Calculated properties

With r²SCAN+rVV10 shifted to the HSE06 gap, we obtain for CaMg2Sb2 (P-3m1) a calculated absorption onset energy minus bandgap of 1.16 eV, a direct absorption onset at α = 10 μm⁻¹ of 2.65 eV, an α_dir(589 nm) of 0.00 per μm and a η_max of an ideal 0.5 μm thick solar cell (direct transitions only) of 6.3 %.
With SevenNet-l3i5 (machine-learned potential), we obtain for CaPdO3 (P6322) a bulk modulus of 94 GPa.
Calculations on K2AgVCl6(10-10) (P-3m1) (5.9-Å-thick slab) with r2SCAN yield a largest single-site spin moment (m_max) of 1.844 μB.
With r2SCAN, we obtain for NiAl5 (I4/mcm) a shortest Ni–Al distance of 2.44 Å.
With r2SCAN, we obtain for NdRhSn (P-62m) an absorptive part of the interband relative permittivity at 3 eV of 17 and an absorptive part of the interband relative permittivity at 5 eV of 9.4.
With r2SCAN, we obtain for Ni7Pt3 (Pmm2) an average net Bader charge per Ni atom of 0.15 e and an average net Bader charge per Pt atom of -0.35 e.
Calculations on wurtzite InAs (P63mc) (+1.6% uniaxial strain along [0001]) with vdW-DF2 yield an atomic volume of 32.8 Å3/atom. Experiment gives unstrained InAs (F-43m) a volume of 27.79 Å³/atom (diffraction).
Calculations on Nb2Ni2Ir (P4/mbm) with r2SCAN yield a modulus of elasticity in shear of 118 GPa, a Young's modulus of 306 GPa, a Poisson's ratio ν of 0.30, a ρ of 11.7 g/cc, a bulk modulus (K) of 253 GPa and a universal elastic anisotropy (A_U) of 0.08.
Calculations on CsPrHgSe3 (Cmcm) with r²SCAN+rVV10 yield a m_h* along a of 0.36 mₑ, a c-axis hole mass m_h,c of 1.8 mₑ and a b-axis hole effective mass of 2.5 mₑ.
Calculations on ZnMnIrO6 (P-31c) with r²SCAN+U yield an average on-site IFC (Zn) of 92 N/m, an average on-site IFC (Mn) of 417 N/m, an average on-site IFC (Ir) of 728 N/m and an average on-site IFC (O) of 238 N/m.
Calculations on Ti3NbPd (C2/m) with r2SCAN yield a d_NN(Nb–Nb) of 2.67 Å, a shortest Ti–Pd distance of 2.67 Å and a shortest Ti–Nb distance of 2.76 Å.
Calculations on AcRePO (P4/nmm) with r2SCAN yield an average net Bader charge per Ac atom of 2.13 e, an average net Bader charge per Re atom of 0.22 e, an average net Bader charge per P atom of -0.92 e and an average net Bader charge per O atom of -1.43 e.